Calculated properties

Crystal, Symmetry, System, Functional, Remark, Result, experimental value
Ge₇Si₉, "Pm, monoclinic", p-type carriers, r2SCAN + spin-orbit coupling, "The undoped crystal's own electrons and holes change the coefficient by 10 μV/K or more up to 10¹⁸ per cm³ at 600 K and up to 10¹⁹ at 900 K, and the second set's often at heavier doping and lower temperature too. Those values hang on the gap, and on giving electrons and holes the same relaxation time. r2SCAN usually makes a gap too narrow. HSE06 gives these bands a gap of 0.95 eV", largest ratio of power factor to scattering time at 300 K with a thermopower of at least 100 μV/K in magnitude 8.1 ×10¹⁰ W/(m K² s), -
TiUBa₂S₆, "C2/m, monoclinic", -, r2SCAN+rVV10, -, m(U) 1.44 Bohr magnetons; m(Ti) 0.47 Bohr magnetons, -
Ruddlesden–Popper Ru₂Sr₃O₇, "I4/mmm, tetragonal", -, DFT-r2SCAN, -, net magnetic moment μ 0.34 μB/atom, -
μ-Fe₆Ta₇, -, (112̄0)-oriented surface, DFT-r2SCAN, -, surface energy 2.89 J/m², -
Ga₂Cu₅Y, "Immm, orthorhombic", -, DFT-r2SCAN, -, mean atoms-in-molecules (AIM) charge on Y 1.73 e; mean atoms-in-molecules (AIM) charge on Cu -0.28 e; mean atoms-in-molecules (AIM) charge on Ga -0.17 e, -
Ti₄Ag₂O₉, "C2/m, monoclinic", "Ag_Ti, site 4i at 0.3 0 0.61", r2SCAN with HSE06 band edges, further charges may be stable, number of singly occupied orbitals in the -2 charge state 1; number of singly occupied orbitals in the -3 charge state 0.00, -
KBaUCl6, P-31c, -, r2SCAN+U, -, m*_DOS (electrons) 6.8 mₑ; CB effective density of states at 300 K 4.4e+20 cm^-3; ΔE to next CB (same spin) 0.00 eV; spin splitting between the conduction band edges 0.31 eV; hole DOS mass m_dh 36 mₑ; hole effective density of states (Nv) at 300 K 5.5e+21 cm^-3, -
Ga₂Rh, "Fm3̄m, cubic", -, DFT-r2SCAN, -, crystallographic density D_x 8.06 g/cm^3; formation energy ΔE_cp relative to the most competing phases 96 meV atom⁻¹; E_coh 4.18 eV/atom; DOS at E_F 0.46 per eV per atom, -
GePoO₄, "I4₁/amd, tetragonal", -, r2SCAN shifted to the HSE06 gap, -, refractive index perpendicular to the c axis at 589 nm 2.24; refractive index at 589 nm for light polarized along c 2.30, -
ZnCdTe₂, "I4̄2d, tetragonal", "Te_Cd, in the growth that favours it most", r2SCAN+rVV10 with HSE06 band edges, -, formation energy for E_F in the middle of the band gap 1.51 eV, -
Cu2(OH)3Cl, Pnma, -, DFT-r2SCAN, -, E above hull 0.0 meV atom⁻¹; E_coh 3.65 eV/atom; crystallographic density D_x 3.77 g/cm^3, "density 3.76 g/cm³ (atacamite, specific gravity)"
ZnCu₁₄Pt, "Amm2, orthorhombic", -, DFT-r2SCAN, -, plasma frequency 5.67 eV; rms electron group velocity at E_F 7.15 ×10⁵ m/s; resistivity–mean free path product (ρλ) 12.1 ×10⁻¹⁶ Ω m²; minimum plasma frequency 5.09 eV; largest intraband plasma frequency 6.12 eV; resistivity–mean free path product along the best axis 10.6 ×10⁻¹⁶ Ω m², -
Co₅Hf, "Cmmm, orthorhombic", -, DFT (LDA), doubtful: it includes the strain energy of another functional's geometry, heat of formation -0.13 eV/atom, -
CdMgTe₂, "Pmc2₁, orthorhombic", Cdᵢ, r2SCAN+rVV10 with HSE06 band edges, further charges may be stable, "ZPL (h⁺ capture at q = 0) 1.39 eV; d_FC (hole capture, initial charge state 0) 0.25 eV; avg. phonon energy (h⁺ capture at q = 0) 21 meV; lower bound on the electron–phonon coupling strength (Huang–Rhys S) for hole capture at defect charge 0 12.1; crossing-point barrier for nonradiative multiphonon hole capture by the center in charge state 0 1.29 eV; PL band maximum ħω_max for radiative capture of a VBM hole in charge state 0 1.14 eV", -
Ba2Eu2BiAsO, I4mm, -, r2SCAN+rVV10, -, V_zz at the Eu nucleus -21.1 ×10²¹ V/m²; Eu-site field-gradient asymmetry parameter 0.01; magnitude of the Eu quadrupole coupling constant 461 MHz; frequency of the uppermost Eu NQR line 138 MHz; V_zz at the Bi nucleus -2.43 ×10²¹ V/m²; Bi-site field-gradient asymmetry parameter 0.00, -
HfCrCuS₄, "Imma, orthorhombic", at 600 K, DFT-r2SCAN, -, lattice thermal conductivity κ_L in the a direction 3.4 W/m·K; κ_L along b 3.5 W/m·K; c-axis lattice thermal conductivity 2.7 W/m·K, -
"crystalline CrNb–a-ZrO₂ interface, with 7 interfacial O atoms per nm²", -, -, DFT-r2SCAN, a learned potential made the glass, separated-electrode WF 5.243 eV; unrelaxed W_ad 3.722 J/m², -
antiferrodistortive TiSrO₃, -, "Lu_Sr, 1 in 8", DFT-PBEsol, -, computed largest gap near E_F 2.308 eV; computed E_LUMO − E_HOMO 0.000 eV, "undoped TiSrO3 (I4/mcm): band gap 3.2 eV (single crystal, 4.2 K, spectroscopic ellipsometry)"
Nb6MoW3, Amm2, -, DFT-PBEsol, -, softest optical mode frequency at q = 0 (negative if unstable) 90.00 cm⁻¹, -
B₂AsP, "P4̄m2, tetragonal", -, GFN1-xTB (tight binding), -, average volume per atom 12.5 Å^3/atom, -
AlLaH₆, "R3̄m, rhombohedral", -, DFT-r2SCAN, -, number of 5d electrons per lanthanum atom in filled states 1.8; band center ε_5d − E_VBM of occupied La states -2.52 eV; number of 4f electrons per lanthanum atom in filled states 0.2; band center ε_4f − E_VBM of occupied La states -1.13 eV; number of 3p electrons per aluminum atom in filled states 1.8; band center ε_3p − E_VBM of occupied Al states -3.10 eV, -
Pt2AuB, R3m, -, DFT-r2SCAN, -, heat of formation -0.11 eV/atom, -
Pt₈Ta, "I4/mmm, tetragonal", +1.6% uniaxial strain along [100], EAM (force field), -, softest optical mode frequency at q = 0 (negative if unstable) 71.80 cm⁻¹, -
SnLiAs, "R3̄m, rhombohedral", -, r2SCAN+rVV10, -, D(E_F) with spin-orbit interaction 0.03 per eV per atom, -
Bi₄Pt₄Hf₃, "I4̄2m, tetragonal", -, DFT-r2SCAN, -, number of 6p electrons per bismuth atom in filled states 3.5; band center ε_6p − E_VBM of occupied Bi states -3.20 eV, -
Al₃Zn₂, "R3̄m, rhombohedral", -, DFT (LDA), -, average volume per atom 15.1 Å^3/atom, -
Eu₂O₆S, "C2/c, monoclinic", -, HSE06+D3, -, computed direct gap E_g^dir 3.10 eV, -
Pt₂Co₇Mn₃, "Pm, monoclinic", "Fe_Co (site 2 of 4), 1 in 14", DFT-r2SCAN, -, density of electronic states g(E) within roughly 0.4 eV on either side of the Fermi level 0.873 states/eV per atom; spin polarization around the Fermi energy -40.16 %; M_tot per cell 46.59 Bohr magnetons; largest on-site spin moment 3.405 Bohr magnetons, -
Eu₅Ge₃, "I4/mcm, tetragonal", -, DFT-r2SCAN, -, nearest-neighbour Ge–Ge distance 2.57 Å; shortest Eu–Ge bond length 3.17 Å, -
AlCuSr₂, "R3m, rhombohedral", on the lattice of Sr2PtAl, DFT-HSE06, -, density of electronic states g(E) within roughly 0.2 eV on either side of the Fermi level 0.786 states/eV per atom; average Fermi velocity 3.868 10⁵ m/s, -
ScZrPd2Sn2, R3m, -, DFT-r2SCAN, -, G 44.8 GPa; elastic modulus 119 GPa; transverse contraction ratio 0.33; crystallographic density D_x 7.54 g/cm^3; hydrostatic bulk modulus 115 GPa; A^U 0.02, -
Ga₂MgBr₈, "C2/c, monoclinic", -, r2SCAN+rVV10, -, average volume per atom 30.2 Å^3/atom, -